Computed values

## Os2B3 [P63/mmc]
r2SCAN results
crystal density: 14.27 g cm⁻³
mean NN distance: 2.071 angstrom
lattice constant a: 2.934 angstrom
unit cell dimension c: 12.88 angstrom
average Os-site bond length (7 nearest neighbors): 2.204 angstrom
expt.: density 14.48 g/cm³ (hexagonal, theoretical density from lattice), a = 2.915, c = 12.921 Å (neutron powder diffraction)

## AuSn2 [Fm-3m]
PBEsol results
crystal density: 9.689 g cm⁻³
mean NN distance: 2.892 angstrom
lattice constant a: 6.678 angstrom
Sn–neighbour distance averaged over the 4 closest atoms: 2.892 angstrom
expt.: AuSn2 (Pbca): density 10.168 g/cm³ (296.9 K, specific gravity of alloy at this composition)

## W4MnSi2 [Ima2]
r2SCAN results
crystal density: 14.15 g cm⁻³
energy above the convex hull of competing phases: 123 meV atom⁻¹
cohesion energy: 6.41 eV/atom
D(E_F): 0.53 per eV per atom

## bismuth tantalate [Pbcn]
r2SCAN results
crystal density: 8.83 g cm⁻³
energy above the convex hull of competing phases: 31 meV atom⁻¹
cohesion energy: 6.00 eV/atom
expt.: BiTaO4 (phase not stated): density 9.149 g/cm³ (from XRD lattice parameters)

## Sr3Fe2B4C4AsP [Pcca]
r2SCAN results
crystal density: 4.51 g cm⁻³
energy above the convex hull of competing phases: 67 meV atom⁻¹
cohesion energy: 5.58 eV/atom
D(E_F): 0.05 per eV per atom

## Os3GaAlGe3 [P-4]
r2SCAN results
crystal density: 12.29 g cm⁻³
energy above the convex hull of competing phases: 39 meV atom⁻¹
cohesion energy: 5.47 eV/atom

## Li2Nb3O3 [R-3m]
r2SCAN results
crystal density: 5.81 g cm⁻³
cohesion energy: 5.72 eV/atom
D(E_F): 0.347 per eV per atom

## LiCo2Rh [P-3m1]
r2SCAN results
crystal density: 7.58 g cm⁻³
energy above the convex hull of competing phases: 119 meV atom⁻¹
cohesion energy: 4.09 eV/atom
D(E_F): 0.69 per eV per atom

## amorphous Zn80Ga14In6 oxide
r2SCAN+rVV10 results
remark: a learned potential made the glass
mass per unit volume: 5.655 g cm⁻³
Young's modulus (Y): 98.2 GPa
average coordination number of the cations: 4.27
average bond length: 1.981 angstrom
energy of formation from the elements: -1.63 eV/atom

## HfTa2N4H2 [P-3m1]
PBEsol results
crystal density: 11.44 g cm⁻³
energy above the convex hull of competing phases: 22 meV atom⁻¹

## Cs2RbAl3Si3 [P63/mcm]
r2SCAN results
crystal density: 2.97 g cm⁻³
energy above the convex hull of competing phases: 49 meV atom⁻¹
cohesion energy: 3.05 eV/atom

## amorphous iron-nickel-boron (44 at.% Fe, 33 at.% Ni and 23 at.% B)
r2SCAN results
remark: a learned potential made the glass
mass per unit volume: 7.675 g cm⁻³
average coordination number Z: 12.0
average bond length: 2.418 angstrom
energy of formation from the elements: -0.0307 eV/atom

## SrMo2O4 [P-1]
r2SCAN results
crystal density: 6.31 g cm⁻³
energy above the convex hull of competing phases: 51 meV atom⁻¹
cohesion energy: 5.81 eV/atom

## glassy germanium-antimony-selenium (7 at.% Ge, 10 at.% Sb and 83 at.% Se)
r2SCAN+rVV10 results
remark: a learned potential made the glass
volumetric mass density: 4.48 g cm⁻³

## YZrN2 [R-3m]
r2SCAN results
crystal density: 6.57 g cm⁻³
energy above the convex hull of competing phases: -7 meV atom⁻¹
cohesion energy: 6.82 eV/atom
D(E_F): 0.23 per eV per atom

## amorphous Sb16Te64Se20
r2SCAN+rVV10 results
remark: a learned potential made the glass
volumetric mass density: 5.64 g cm⁻³

## ErCoB [P4/nmm]
r2SCAN results
crystal density: 8.65 g cm⁻³
energy above the convex hull of competing phases: -9 meV atom⁻¹
D(E_F): 0.39 per eV per atom

## Y2Li2In [P4/mbm]
PBEsol results
crystal density: 4.450 g cm⁻³
mean NN distance: 2.725 angstrom
lattice constant a: 6.936 angstrom
unit cell dimension c: 4.755 angstrom
mean distance between the Li site and its first-shell neighbors: 2.456 angstrom

## amorphous Bi59La41 oxide
r2SCAN+rVV10 results
remark: a learned potential made the glass
mass per unit volume: 7.358 g cm⁻³
Young's modulus (Y): 50.966 GPa
average coordination number of the cations: 5.465
average bond length: 2.350 angstrom
energy of formation from the elements: -2.269 eV/atom

## Sc2SnS5 [C2/m]
r2SCAN results
crystal density: 3.33 g cm⁻³
energy above the convex hull of competing phases: 47 meV atom⁻¹

## LiAg2Al3O6 [C2/m]
r2SCAN results
crystal density: 5.203 g cm⁻³
mean NN distance: 1.934 angstrom
lattice constant a: 4.974 angstrom
b lattice parameter: 8.616 angstrom
unit cell dimension c: 6.180 angstrom
lattice parameter β (conventional cell): 105.6 deg

## Fe3Ni [P4/mmm]
r2SCAN results
crystal density: 8.11 g cm⁻³
energy above the convex hull of competing phases: 25 meV atom⁻¹
cohesion energy: 4.70 eV/atom
D(E_F): 0.56 per eV per atom

## CaCu5-type YCo5
r2SCAN results
crystal density: 7.71 g cm⁻³
energy above the convex hull of competing phases: 24 meV atom⁻¹
cohesion energy: 4.70 eV/atom
expt.: density 7.69 g/cm³ (hexagonal)

## amorphous Ge40As25S35
r2SCAN+rVV10 results
remark: a learned potential made the glass
volumetric mass density: 4.04 g cm⁻³

## AgCu8Be4AuSi4B2S20 [I-4]
r2SCAN results
crystal density: 4.09 g cm⁻³
energy above the convex hull of competing phases: 53 meV atom⁻¹
cohesion energy: 4.18 eV/atom

## amorphous Al35La35Zr30 oxide
r2SCAN+rVV10 results
remark: a learned potential made the glass
mass per unit volume: 5.077 g cm⁻³
Young's modulus (Y): 103.242 GPa
average coordination number of the cations: 5.848
average bond length: 2.192 angstrom
energy of formation from the elements: -3.558 eV/atom

## MgFe48Sn15 [Fmm2]
r2SCAN results
crystal density: 8.24 g cm⁻³
energy above the convex hull of competing phases: 74 meV atom⁻¹
cohesion energy: 4.22 eV/atom
D(E_F): 0.46 per eV per atom

## MnFeCo2 [Pmm2]
OFR2 results
crystal density: 9.07 g cm⁻³
D(E_F): 1.10 per eV per atom

## RhIrB2 [Pmma]
r2SCAN results
crystal density: 12.79 g cm⁻³
energy above the convex hull of competing phases: 6 meV atom⁻¹
cohesion energy: 6.55 eV/atom
D(E_F): 0.12 per eV per atom

## glassy Zr-Mg-O (cation ratio Zr:Mg = 60:40)
r2SCAN+rVV10 results
remark: a learned potential made the glass
volumetric mass density: 4.81 g cm⁻³

## MgScO(BO3) [Pmc21]
r2SCAN results
crystal density: 3.35 g cm⁻³
energy above the convex hull of competing phases: 18 meV atom⁻¹
cohesion energy: 6.51 eV/atom
expt.: MgScO(BO3) (warwickite, Pnma): density 3.325 g/cm³ (X-ray diffraction)

## glassy La21.3Al17.1Hf4.3O39.5N17.8
r2SCAN+rVV10 results
remark: a learned potential made the glass
volumetric mass density: 5.66 g cm⁻³